DFT results

Within HSEsol, Ba3P3O10Cl (Pca21, no. 29) is found to have an atomic volume of 16.2 A^3/atom. In experiments on it, the volume is 16.64 Å³/atom (293 K, diffraction).

Within r²SCAN, Sm3Li4Ge4 (Immm, no. 71) is found to have an atomic volume of 19.6 A^3/atom. As measured, Sm3Li4Ge4 (Immm) has a volume of 19.51 Å³/atom (200 K, diffraction).

Within MACE-MPA-0 (machine-learned potential), Co2SrGeP (Fmm2, no. 42) (Fmm2 order) is found to have an atomic volume of 17.4 A^3/atom.

Within r2SCAN+rVV10, BiSnPt2Ba (P21/m, no. 11) is found to have an atomic volume of 24.9 A^3/atom.

Within r²SCAN, Ga5Sr5Si (P-6m2, no. 187) is found to have an atomic volume of 26.6 A^3/atom.

RhCaLi2F8 (Cmmm, no. 65) was studied in r²SCAN, where its atomic volume equals 12.2 A^3/atom.

Within r2SCAN+rVV10, O2Al2F8 (Immm, no. 71) is found to have an atomic volume of 10.3 A^3/atom.

Within r²SCAN, Ir3Mn (P4/mmm, no. 123) (+1.5% biaxial strain in the (110) plane) (remark: not the ground state) is found to have an atomic volume of 14.2 A^3/atom.

Within r2SCAN+rVV10, KAsBr3 (C2/m, no. 12) is found to have an atomic volume of 37.7 A^3/atom.

Within r²SCAN, Ir4B3 (Immm, no. 71) is found to have an atomic volume of 11.7 A^3/atom.

Within r²SCAN, cubic AlF3 is found to have an atomic volume of 11.6 A^3/atom. Experimentally, AlF3 (R-3c) has a volume of 10.92 Å³/atom (diffraction).

gamma-FeLiO2 was studied in r2SCAN+U, where its atomic volume equals 8.9 A^3/atom.

ScCl3 (R-3, no. 148) was studied in optB88-vdW, where its atomic volume equals 25.6 A^3/atom. As measured, it has a volume of 26.11 Å³/atom (293 K, diffraction).

Al5FeHf (P4/mmm, no. 123) (-1.2% biaxial strain in the (110) plane) was studied in GGA-PBEsol, where its atomic volume equals 15.6 A^3/atom.

SrCaSn2O6 (Imm2) was studied in MACE-MPA-0 (machine-learned potential), where its atomic volume equals 13.4 A^3/atom.

Within r²SCAN, ZnBa2O2Te (P4/mbm, no. 127) is found to have an atomic volume of 23.1 A^3/atom.

C15H15F3N2O2S (P-1, no. 2) was studied in r2SCAN+rVV10, where its atomic volume equals 9.6 A^3/atom.

Within r²SCAN, SrGe2O5 (C2/c, no. 15) is found to have an atomic volume of 12.0 A^3/atom.

Within GGA-PBEsol, Co5IrSc6 (Cmmm, no. 65) (+3% uniaxial strain along [001]) is found to have an atomic volume of 15.0 A^3/atom.

LiNbO3-type ZnGeO3 (R3c) was studied in PET-OMAD-S (machine-learned potential), where its atomic volume equals 9.5 A^3/atom.

Within r²SCAN, MnAuSi2 (P4/mmm) is found to have an atomic volume of 14.0 A^3/atom.

Ag2Ba2Te2Se (C2/m, no. 12) was studied in HSE06, where its atomic volume equals 35.0 A^3/atom.

Al2Mg6Ba (P4/mmm, no. 123) was studied in r²SCAN, where its atomic volume equals 25.2 A^3/atom.

Within PET-OMAD-S (machine-learned potential), Hg4CdSe3S2 (P1, no. 1) is found to have an atomic volume of 27.2 A^3/atom.